DFT results

ordered Mg₀.₅Cd₀.₅O [Cm] by r²SCAN (remark: signs depend on the cell's orientation) → piezoelectric stress coefficient (e31) -0.29 C/m², piezoelectric stress coefficient (e32) 0.72 C/m², piezoelectric stress coefficient (e33) -0.31 C/m², piezoelectric stress coefficient (e35) 0.50 C/m²
Ti2In2O [P-3m1] by r2SCAN+rVV10 → formation energy -1.08 eV/atom
pyrargyrite (silver thioantimonite) [R3c] by GGA-PBEsol (remark: without LO-TO splitting) → highest zone-center phonon frequency 325 cm-1; vs measured: highest zone-centre phonon 322 cm⁻¹ (powder, 77 K, infrared absorption)
KAgCl3 [C2/c], Sr substituting for K, 1 in 6 by AM05 (remark: doubtful) → net spin moment of the cell 0.000 μB, largest spin moment on one atom 0.000 μB
D022 VAl3 [I4/mmm], +1% biaxial strain in the (110) plane, other dimensions held by HISS → lowest optical phonon at the zone centre (negative if imaginary) 227.7 cm⁻¹
B5 Ga3 N6 Sb2 [Pm], at 7.5 GPa by GGA-PBEsol → longest distance from B to its first shell of neighbours 1.542 Å, change in volume -13.53 %
Ge2 La1 Rh1 Si1 [I4mm] by HSE06 → calculated band gap 0.00 eV
CaMnP4O12 [C2/c] by r2SCAN+U → isochoric specific heat at 298 K 0.698 J/(g K)
Bi2 Ge2 Te5 [R3m], hole carriers by r2SCAN + spin-orbit coupling (remark: The undoped crystal's own electrons and holes change the coefficient by 10 μV/K or more up to 10¹⁹ per cm³ at 300 K, up to 10²⁰ at 600 K and up to 10²⁰ at 900 K, and the second set's often at heavier doping and lower temperature too. Those values, of which some even have their sign reversed, hang on the overlap, and on giving electrons and holes the same relaxation time. r2SCAN can close a real gap. HSE06 gives these bands no gap) → Seebeck coefficient at 600 K (doping 1e+19 per cm³) 2 μV/K, Seebeck coefficient at 600 K (doping 1e+20 per cm³) 35 μV/K, Seebeck coefficient at 600 K (doping 1e+21 per cm³) 30 μV/K
Ir3 La6 Pd1 [P2₁/m] by r²SCAN → mean Bader charge (La) 1.27 e, mean Bader charge (Ir) -2.02 e, mean Bader charge (Pd) -1.58 e
YbNiC2 [Amm2], (010) surface, 4.5 Å film by LDA (remark: 4f levels left out; 4f moments left out) → calculated smallest direct gap 0.546 eV
CsPbCO3F [P-6m2] by r²SCAN → lowest optical phonon at the zone centre (negative if imaginary) -70.35 cm⁻¹
Rb2AgZrOF5 [I4mm] by sX-LDA → calculated band gap 4.74 eV
SrWN3 [P1] by r²SCAN → non-polar reference's energy above the crystal 117 meV/atom
Cu [Fm-3m] by r2SCAN+rVV10 → bulk modulus 172 GPa; vs measured: bulk modulus 138 GPa (fcc)
Al8 Co2 Fe1 [Immm] by r²SCAN → shear modulus 81 GPa, Young's modulus 202 GPa
ZrGeO4 [I41/a], (001) surface by G0W0@r2SCAN, with the vacuum from r2SCAN → surface ionisation energy by G0W0 9.15 eV, surface electron affinity by G0W0 2.85 eV
Ru1 Zn1 Zr1 [P6̄2m] by HSE12 → density of states within about 0.2 eV of the Fermi level 0.548 states/eV per atom
quadruple perovskite TmCu₃Mn₄O₁₂ by r2SCAN+U → nearest neighbours (Mn–O) 1.92 Å, nearest neighbours (Cu–O) 1.95 Å, nearest neighbours (Tm–O) 2.50 Å
Ca2 Si1 Zn1 [P2₁/m] by r²SCAN → elastic constant (C46) -0.6 GPa
Ge1 Se1 Sn2 Te2 [P3m1] by HLE17 → mean electron effective mass 0.25 m_e
Al1 La1 O6 W1 [P312] by HSE06 → calculated smallest direct gap 4.614 eV
Ge1 Li2 Pb1 S4 [I4̄2m] by vdW-DF3-opt2 → formation energy -0.88 eV/atom
Mg1 Rh4 Ti3 [R3̄m] by r²SCAN → plasma frequency 3.64 eV, rms Fermi velocity 2.59 ×10⁵ m/s, resistivity times mean free path 10.4 ×10⁻¹⁶ Ω m², lowest plasma frequency 3.44 eV, highest plasma frequency 3.73 eV, resistivity times mean free path along best axis 10.0 ×10⁻¹⁶ Ω m²